* Tl2S (P31m): DFT (r2SCAN) compression modulus 15 GPa
* monoclinic Hf4S (P2/c, no. 13): DFT (r2SCAN) compression modulus 122 GPa
* tetragonal ordered Hf0.75Zr0.25O2 (I-42m, no. 121): DFT (r2SCAN) compression modulus 197 GPa
* monoclinic BaSnSb2 (P2_1/m, no. 11): r²SCAN+rVV10 compression modulus 36 GPa
* rhombohedral KHF2 (R-3m, no. 166): N12 compression modulus 22 GPa; vs lab value: KHF2 (I4/mcm): bulk modulus 25.1 GPa (powder)
* monoclinic Bi4ZnO9 (P2/c, no. 13): DFT (r2SCAN) compression modulus 87 GPa
* orthorhombic Sc3Hf2TaIr6 (Cmmm, no. 65): DFT (PBEsol) compression modulus 193 GPa
* Ca5Y3S8 (R-3m): DFT (r2SCAN) compression modulus 74 GPa
* orthorhombic PtCuAuZn (Pmmm, no. 47): DFT (r2SCAN) compression modulus 179 GPa
* orthorhombic PbPtO2 (Imma, no. 74): DFT (r2SCAN) compression modulus 104 GPa
* tetragonal MoFePt2 (P4/mmm, no. 123): EAM (force field) compression modulus 201 GPa
* tetragonal ZrPd9Ag2 (P4/mmm, no. 123): DFT (r2SCAN) compression modulus 164 GPa
* tetragonal Zr2Sb (I4/mmm, no. 139): DFT (r2SCAN) compression modulus 113 GPa
* triclinic C16H18O6 (P-1, no. 2): r²SCAN+rVV10 compression modulus 14 GPa
* trigonal CaLaMg2In2 (P-3m1, no. 164): DFT (r2SCAN) compression modulus 40 GPa
* UO3 (P212121): DFT (r2SCAN) compression modulus 88 GPa
* rhombohedral SbBSe (R-3m, no. 166): r²SCAN+rVV10 compression modulus 51 GPa
* WSb7Te16F48 (P1): r²SCAN+rVV10 compression modulus 20 GPa
* Ba2Sc2P2O (I4/mmm): r²SCAN+rVV10 compression modulus 36 GPa
* tetragonal Zn6InGa2 (P4/mmm, no. 123): DFT (r2SCAN) compression modulus 69 GPa
* orthorhombic Ba6Au5 (Immm, no. 71): DFT (r2SCAN) compression modulus 30 GPa
* monoclinic MgGaTe3 (P2_1/m, no. 11): r²SCAN+rVV10 compression modulus 29 GPa
* Y6Rh5Cu (Cmmm): DFT (r2SCAN) compression modulus 108 GPa
* hexagonal MoMnP (P-62m, no. 189): DFT (r2SCAN) compression modulus 198 GPa